Calculated properties

At the DD-RSH-CAM level, Sb on In's site in bixbyite In2O3 [Ia-3] (site 8a at 0 0 0) (remark: further charges may be stable) shows a (2+/+) CTL above the VBM of 3.60 eV, a (2+/+) CTL below the CBM of 0.10 eV, a (+/0) CTL above the VBM of 3.67 eV and a (+/0) CTL below the CBM of 0.03 eV.

According to r2SCAN, InPd8Ge2 [C2/m, #12] has an unscreened plasma energy of the conduction electrons of 4.51 eV, a smallest principal Drude plasma energy ħω_p of 4.13 eV, a plasmonic quality factor −ε1/ε2 at 633 nm of 0.46, a solar energy absorption of an opaque layer of 37 %, a daylight transmission at 10 nm thickness of 32 % and a width of the energy range where the principal components of Re ε differ in sign of 0.00 eV.

According to r2SCAN + SOC, positive charge carriers (holes) in ScBiS3 [R3c, #161] (remark: The undoped crystal's own electrons and holes change the coefficient by 10 μV/K or more up to 10¹⁸ per cm³ at 900 K, and the second set's often at heavier doping and lower temperature too. Those values hang on the gap, and on giving electrons and holes the same relaxation time. r2SCAN usually makes a gap too narrow. HSE06 gives these bands a gap of 1.61 eV) has a largest ratio of power factor to scattering time at 300 K of 14 ×10¹⁰ W/(m K² s), a largest ratio of power factor to scattering time at 600 K of 28 ×10¹⁰ W/(m K² s) and a largest ratio of power factor to scattering time at 900 K of 42 ×10¹⁰ W/(m K² s).

At the HSE06 level, GaSbSe [Cm, #8] (1 GPa) shows a calculated minimum direct band gap of 2.122 eV.

According to r2SCAN, Ni2Co [Cmcm, #63] has a real part ε1 of the complex permittivity for 633 nm light of -11 and an ε2 at 633 nm of 24.

At the PET-MAD-S 1.6+D3(BJ) (machine-learned potential) level, bismuth diselenide [C2/m, #12] (+0.75% isotropic strain within the (001) plane) shows a cell volume per atom of 28.0 Å^3/atom.

According to vdW-DF, gahnite (zinc aluminate) has a calculated band gap of 3.94 eV.

According to r2SCAN, Al5Au2Sr [Immm, #71] has a product of resistivity and electron mean free path along the least favourable axis of 23.7 ×10⁻¹⁶ Ω m².

According to MACE-MPA-0 (machine-learned potential), a zirconium dopant on a titanium site (ZrTi) (3-fold site) in α-Ti3C2Si (on 1 of 24 sublattice sites) has a ΔE_sub of 0.30 eV.

At the r2SCAN level, the (011) surface of Ir3Rh3V2 [Amm2, #38] (RhIr termination above VIr and, on the other side, RhIr termination above VRh) shows an average surface energy of 2.81 J m-2 and an azimuthally averaged mean surface stress (tensile > 0) of 2.1 N/m.

At the r2SCAN+U level, vergasovaite (Cu3MoO9S) shows an energy above the convex hull of 0.0 meV/atom and a calculated density of 4.49 g/cm^3.

At the r2SCAN+rVV10 level, P42/mnm GeO2(101) on Pnma LaAsTe(100) shows a work of interfacial separation of 0.94 J m-2, a d_min (film–substrate) of 2.45 angstrom and an interface dipole of 2.88 eV.

According to r2SCAN+rVV10, La5AsTe5 [C2/m, #12] has a product of resistivity and electron mean free path along the least favourable axis of 40.6 ×10⁻¹⁶ Ω m².

At the r2SCAN + SOC level, ordered RbAuTe0.5Se0.5 [Amm2, #38] shows a SOC-corrected r2SCAN band gap of 1.93 eV.

According to r2SCAN, Fe6MgY12 [Im-3, #204] has a NN Fe–Fe separation of 2.19 angstrom, a shortest Y–Fe bond length of 2.78 angstrom and a shortest Y–Mg bond length of 3.52 angstrom.

At the r2SCAN+rVV10 level, X2-Y2SiO5 [C2/c] shows a cell volume per atom of 13.2 Å^3/atom. In experiments on it, the volume is 13.32 Å³/atom (diffraction).

At the PBEsol+U level, Eu(ClO4)3 [P63/m] shows a centre of the most intense infrared absorption band of 1012 cm⁻¹, an IR intensity of the most intense mode of 3651 km/mol, a sum of IR intensities of 9836 km/mol and a largest ωLO among the polar modes of 1275 cm⁻¹.

According to r2SCAN, LaAl(BO3)2 [R-3] (at 600 K) has a third- to second-order force ratio F3/F2 in percent at classical thermal displacements of 18, a four-phonon percentage of the total scattering rate of heat-carrying phonons of 15 and a percentage of lattice thermal conductivity from wave-like tunnelling of 22.

According to HSE06, hexagonal GaInO3 [P63/mmc, #194] has a calculated band gap of 3.30 eV. When GaInO3 (β-Ga2O3 type, C2/m) is measured, the band gap is 3.3 eV (approximate).

According to r2SCAN, InScRb2Br6 [R3, #146] (same cell size and shape as K2ScInBr6) has a softest optical mode frequency at q = 0 (negative if unstable) of 22.31 cm⁻¹, a direction-averaged optical dielectric constant of 3.642 and a long-wavelength index of refraction (isotropic average) of 1.908.

At the r2SCAN level, BeMgSe2 [Cm, #8] shows an electron DOS effective mass of 0.97 m0, a conduction band effective density of states Nc at 300 K of 2.4e+19 cm^-3, an energy of the next conduction band above the lowest one of 0.79 eV, an effective mass (holes) of 0.73 m0, a hole DOS effective mass of 1.5 m0 and a valence band effective density of states Nv at 300 K of 4.7e+19 cm^-3.

At the r2SCAN level, GaNaCs2H6 [Fm-3m, #225] (remark: without LO-TO splitting) shows an ω_max(Γ) of 1396 cm⁻¹.

At the WC level, AlHgSeI [P3m1, #156] shows a mh* (harmonic average over directions) of 0.639 m0.

According to r2SCAN+rVV10, beta-mercuric peroxide has a single-crystal elastic constant C11 of 244 GPa, a single-crystal elastic constant C12 of 75.9 GPa, a single-crystal elastic constant C13 of 73.9 GPa, a single-crystal elastic constant C22 of 71.2 GPa, a single-crystal elastic constant C23 of 28.6 GPa and a single-crystal elastic constant C33 of 73.5 GPa.